Calculated properties

r²SCAN run on monoclinic CeEuAu2 intermetallic (P21/m) finished: electrons per atom (filled shells, Eu 4f) = 6.9, band centre from the Fermi level (filled shells, Eu 4f) = -0.40 eV, electrons per atom (filled shells, Au 5d) = 9.6, band centre from the Fermi level (filled shells, Au 5d) = -4.96 eV
r²SCAN run on hcp Au finished: states at Fermi level with spin-orbit coupling = 0.31 per eV per atom
r²SCAN run on monoclinic La3Cu4Zn2 intermetallic (C2/m) finished: elastic constant (C46) = -0.7 GPa
r²SCAN run on MoCoP (Pnma) (remark: the magnetic order is undecided) finished: largest atomic moment = 0.38 μB, magnetisation = 0.04 T, size of the spin polarisation at Fermi level = 38 %, lead of parallel spins over the best other order = 3 meV per magnetic atom
r²SCAN run on crystalline Nb3AlN4 on amorphous Al2O3 with 2 O/nm² between them (remark: a learned potential made the glass) finished: work function of the parted electrode = 4.490 eV, unrelaxed work of separation = 3.330 J/m²
r2SCAN+rVV10 run on monoclinic barium tantalum sulfide Ba2Ta2S7 (C2/m) finished: mean Bader basin volume (Ba) = 29.4 Å³, mean Bader basin volume (Ta) = 14.9 Å³, mean Bader basin volume (S) = 36.7 Å³
r2SCAN+U run on tetragonal barium yttrium tungsten oxide Ba2YWO6 (P42/m) finished: rms displacement along one axis at 298 K (Ba) = 0.089 Å, rms displacement along one axis at 298 K (Y) = 0.060 Å, rms displacement along one axis at 298 K (W) = 0.053 Å, rms displacement along one axis at 298 K (O) = 0.103 Å
r2SCAN+rVV10 run on monoclinic C8H6N6NiZn (C2/c) finished: gap slope with pressure = -3.7 meV/GPa, computed gap slope with log volume = 0.05 eV, computed least direct gap slope with log volume = 0.02 eV, hydrostatic bulk modulus = 14.7 GPa
GGA-PBEsol run on Al5P2As3 (C2) finished: formation energy = -0.49 eV/atom
r²SCAN run on monoclinic NdY2ZrCr6Mn2Al6C6 (Cm) (remark: 4f moments left out) finished: magnetic moment = 0.10 μB/atom
GGA-PBEsol run on cubic cadmium manganese chromium selenide CdMnCr4Se8 (F-43m), on the lattice of MgMnCr4Se8 finished: magnetic moment = 1.21 μB/atom
r²SCAN run on tetragonal V7Ir intermetallic (I4/mmm) finished: states at the Fermi level per eV per atom of its element (V 3d) = 0.85, states at the Fermi level per eV per atom of its element (Ir 5d) = 0.16
r²SCAN run on RbOsIrP2 (I-4m2), 193Ir Mössbauer spectrum finished: isomer shift against Ir metal (Ir) = -0.30 mm/s
r²SCAN run on Sr3Ru2O7 (I4/mmm) finished: volume = 13.2 Å³/atom [experiment: volume = 12.96 Å³/atom (diffraction)]
r²SCAN run on tetragonal indium hafnium ruthenium oxide InHfRuO6 (P42nm) finished: electron density of states mass = 1.5 m_e, effective density of conduction states at 300 K = 4.6e+19 per cm³, distance to the next conduction band of its spin = 0.41 eV, hole mass = 3.6 m_e, hole density of states mass = 7.9 m_e, effective density of valence states at 300 K = 5.5e+20 per cm³
r2SCAN+SOC run on hexagonal calcium gold boride CaAu3B (P-6m2) finished: density of states within about 0.2 eV of the Fermi level = 0.351 states/eV per atom
r2SCAN+rVV10 with HSE06 band edges run on orthorhombic rubidium platinum sulfide Rb2Pt3S4 (Fmmm), V(Pt), site 8e at 0.25 0.25 0 (remark: further charges may be stable) finished: transition level above valence band (-1/-2) = 1.25 eV, transition level below conduction band (-1/-2) = 1.12 eV
r2SCAN+U shifted to the HSE06 gap run on orthorhombic zinc cobalt iron oxide Zn3Co2Fe12O24 (Imm2) finished: refractive index at long wavelengths = 2.27, electronic permittivity = 5.17, refractive index at 589 nm = 3.00, birefringence at long wavelengths = 0.074, birefringence at 589 nm = 0.732, onset of direct absorption at 1 per μm = 2.11 eV
r²SCAN run on La2HfSe5 (Pnma) finished: r2SCAN gap without the coupling = 1.10 eV
r²SCAN run on SrZn2As2 (P-3m1) finished: field gradient Vzz (Sr) = -1.10 ×10²¹ V/m², field gradient's asymmetry (Sr) = 0.00, quadrupole coupling size (Sr) = 8.14 MHz, highest NQR line (Sr) = 1.36 MHz, field gradient Vzz (Zn) = 0.85 ×10²¹ V/m², field gradient's asymmetry (Zn) = 0.00
r2SCAN+SOC run on tetragonal V4NiPt5 intermetallic (P4/mmm) finished: spin magnetisation = 0.07 T
r²SCAN run on monoclinic palladium gallium antimonide Pd8GaSb2 (C2/m) finished: states at the Fermi level = 0.36 per eV per atom
r2SCAN+U run on cubic cesium lanthanum plutonium oxide Cs2LaPuO6 (Fm-3m) finished: formation energy = -2.65 eV/atom
TPSS run on RhNiAl2 (Cm) finished: density of states within about 0.2 eV of the Fermi level = 0.397 states/eV per atom, mean Fermi velocity = 4.773 10⁵ m/s